Q: What does rVV10 give for SeS (selenium monosulfide) (space group P1) (+1.5% biaxial strain in the (010) plane) (remark: doubtful: it relaxed to a cell whose proportions differ from the given one's by over 8%)?
A: The theoretical band gap is 0.90 eV.

Task: estimate the SevenNet-0+D3(BJ) (machine-learned potential) result for C4Br2F6Te (space group C2/c).
Answer: volume 18.0 Å³ per atom

Q: What does r2SCAN+U give for UNb6Br18 (space group R-3)?
A: The mean Bader basin volume (U) is 20.5 Å³, the mean Bader basin volume (Nb) is 14.8 Å³ and the mean Bader basin volume (Br) is 34.3 Å³.

Q: What does DFT-HSE06 give for defect chalcopyrite cadmium thioaluminate?
A: The electronic permittivity is 4.55, the refractive index is 2.13, the birefringence is 0.026, the reflectance below the gap is 0.131 and the electronic polarisability is 20.6 Å³ per formula unit.

Task: estimate the r2SCAN+rVV10 and r2SCAN result for Ge2S3 (space group Pnma).
Answer: hole Frohlich coupling 0.898, hole polaron binding 28 meV, hole polaron mass 0.75 m_e and mean longitudinal polar phonon 31 meV

Task: estimate the MACE-MPA-0 (machine-learned potential) result for KCu3O2 (space group P-3m1).
Answer: lowest optical phonon at the zone centre (negative if imaginary) 27.04 cm⁻¹

Q: What does DFT-HSE06 give for RbKCO3 (space group C2/c)?
A: The theoretical band gap is 5.73 eV.

Task: estimate the HSE06, on the structure from r2SCANh result for Ba3Ti2O7 (space group I4/mmm).
Answer: electronic permittivity in HSE06 4.68

Task: estimate the DFT-r2SCAN result for CaRhBN (space group P4/nmm).
Answer: shear modulus 70.8 GPa, Young's modulus 183 GPa, Poisson ratio 0.29, density 5.37 g/cm³, hydrostatic bulk modulus 149 GPa and universal anisotropy index 0.75

Q: What does r2SCAN+rVV10 give for GeSeS (space group I2_12_12_1)?
A: The net moment is 0.00 μB per atom.

Q: What does DFT-PBEsol give for CsScMnI6 (space group P312) (-1.5% biaxial strain in the (0001) plane)?
A: The lattice constant a is 7.208 Å, the lattice constant c is 8.891 Å, the density is 4.127 g/cm³, the mean distance to the nearest neighbour is 2.950 Å, the shortest distance from Mn to its first shell of neighbours is 2.842 Å and the longest distance from Mn to its first shell of neighbours is 2.842 Å.

Task: estimate the DFT-r2SCAN result for Sc2Pd2In (space group P4/mbm).
Answer: electrons per atom (filled shells, Sc 3d) 1.7, band centre from the Fermi level (filled shells, Sc 3d) -2.24 eV, electrons per atom (filled shells, Pd 4d) 9.3, band centre from the Fermi level (filled shells, Pd 4d) -3.57 eV, electrons per atom (filled shells, In 5s) 1.2 and band centre from the Fermi level (filled shells, In 5s) -5.77 eV

Q: What does vdW-DF2 give for CaLa4Zn5 (1 1 0) (space group P4/mmm) (10.4 Å film)?
A: The density of states within about 0.2 eV of the Fermi level is 0.927 states/eV per atom.

Measurements on unstrained MnS (Fm-3m) find an ordered moment of 4.54 μB (for Mn, at 4.2 K, by neutron diffraction).
Task: estimate the DFT (LDA) result for MnS (manganese sulfide) (space group P4_2/mnm) (on the lattice of CdS).
Answer: largest spin moment on one atom 4.274 μB

Q: What does DFT-r2SCAN give for YCuSn (space group Pnma)?
A: The electrons per atom (filled shells, Y 4d) is 2.1, the band centre from the Fermi level (filled shells, Y 4d) is -2.43 eV, the electrons per atom (filled shells, Cu 3d) is 9.7, the band centre from the Fermi level (filled shells, Cu 3d) is -3.30 eV, the electrons per atom (filled shells, Sn 5s) is 1.4 and the band centre from the Fermi level (filled shells, Sn 5s) is -8.00 eV.

Q: What does r2SCAN with HSE06 band edges give for H_i in chalcopyrite BeSnAs2 (space group I-42d) (in the growth that favours it most)?
A: The formation energy with Fermi level in mid gap is 1.98 eV.